How well do first-principles methods describe rock-salt RbI?

### Bulk modulus
| source | value | notes |
|---|---|---|
| lab | 10.8 GPa | 298 K, compressibility |
| lab | 10.6 GPa | rocksalt, 293 K |
| lab | 11.1 GPa | - |
| PBE | 9.4 GPa | calculated |
| MS2 | 10.8 GPa | calculated |
| B3LYP | 8.86 GPa | calculated |
| vdW-DF2 | 11.6 GPa | calculated |
| PBE+D3 | 11.4 GPa | calculated |
| PET-MAD, Reuss's bound at 300 K, on a structure that the potential relaxed and DFT didn't | 8.83 GPa | calculated |
| HSE06 | 9.87 GPa | calculated |
| r2SCAN+D4 | 11.7 GPa | calculated |
| PBEsol | 11.07 GPa | calculated |
| LDA | 14.65 GPa | calculated |
| HSE06+D3 | 13.2 GPa | calculated |
| PBE0 | 9.84 GPa | calculated |
| r2SCAN | 11 GPa | calculated |
| PET-OMAD-S (machine-learned potential) | 11 GPa | calculated |

### Volume
| source | value | notes |
|---|---|---|
| lab | 49.21 Å³/atom | diffraction |
| lab | 49.47 Å³/atom | diffraction |
| HSE06 | 51.66 Å³/atom | calculated |
| the RPA on the volume (on PBEsol's orbitals) | 49.07 Å³/atom | calculated |
| MACE-MPA-0 (a learned potential that was trained on PBE), at its own relaxed structure and not DFT's | 51.73 Å³/atom | calculated |
| SevenNet-l3i5 (machine-learned potential) | 52.63 Å³/atom | calculated |
| r2SCAN+rVV10, at 300 K with vibrations | 50.16 Å³/atom | calculated |
| PBEsol+D3 | 47.56 Å³/atom | calculated |
| MACE-MPA-0 (machine-learned potential) | 51.76 Å³/atom | calculated |
| revPBE+D3 | 50.29 Å³/atom | calculated |
| LDA | 44.84 Å³/atom | calculated |
| RPBE | 57.93 Å³/atom | calculated |
| r2SCAN | 50.73 Å³/atom | calculated |
| PBEsol | 48.61 Å³/atom | calculated |
| PBE0 | 51.59 Å³/atom | calculated |
| PBE | 52.52 Å³/atom | calculated |

### Heat capacity at 300 K
| source | value | notes |
|---|---|---|
| lab | 53.2 J/(mol K) | heat capacity, 298 K |
| lab | 52.6 J/(mol K) | heat capacity, 298.15 K |
| lab | 52.5 J/(mol K) | heat capacity, B1, 298.15 K |
| lab | 52.5 J/(mol K) | heat capacity, 300 K |
| PBEsol | 52.56 J/(K mol RbI) | calculated |
| LDA | 51.58 J/(K mol RbI) | calculated |
| PET-OMAD-S (machine-learned potential) | 52.86 J/(K mol RbI) | calculated |
| r2SCAN | 52.28 J/(K mol RbI) | calculated |
| PBE | 53.04 J/(K mol RbI) | calculated |

### Electronic dielectric constant
| source | value | notes |
|---|---|---|
| lab | 2.63 | NaCl type |
| lab | 2.61 | low temperature |
| lab | 2.6 | square of refractive index |
| PBEsol | 2.865 | calculated |
| r2SCAN0 | 2.57 | calculated |
| r2SCANh | 2.61 | calculated |
| HSE06 | 2.59 | calculated |
| PBE0 | 2.59 | calculated |
| r2SCAN | 2.641 | calculated |
| r2SCAN and r2SCAN+rVV10 | 2.7 | calculated |
| LDA | 3.04 | calculated |
| r2SCAN with spin-orbit coupling, by independent particles and with the shift to HSE06's gap, on the r2SCAN+rVV10 structure | 2.88 | calculated |
| r2SCAN+rVV10 with independent particles and G0W0's gap, on the r2SCAN+rVV10 structure | 2.61 | calculated |
| r2SCAN+rVV10 with independent particles and r2SCAN+rVV10's gap, on the r2SCAN+rVV10 structure | 2.99 | calculated |
| B3LYP | 2.52 | calculated |
| PBE+D3 | 2.81 | calculated |
| PBE | 2.71 | calculated |

### Pressure slope of the gap
| source | value | notes |
|---|---|---|
| lab | 197 meV/GPa | NaCl structure, from shift of lowest exciton absorption peak, up to 3 kbar, UV absorption under pressure |
| r2SCAN+rVV10 | 191 meV/GPa | calculated |

### Entropy at 300 K
| source | value | notes |
|---|---|---|
| lab | 118 J/(mol K) | standard entropy, cubic, 298 K |
| lab | 28.21 cal/(mol K) | standard entropy, 298 K |
| lab | 118.4 J/(mol K) | standard entropy, B1, 298.15 K |
| lab | 118.11 J/(mol K) | standard entropy, 298 K |
| r2SCAN | 117.1 J/(K mol RbI) | calculated |
| PBEsol | 118.2 J/(K mol RbI) | calculated |
| LDA | 113 J/(K mol RbI) | calculated |
| PBE | 121.8 J/(K mol RbI) | calculated |
| PET-OMAD-S (machine-learned potential) | 120.5 J/(K mol RbI) | calculated |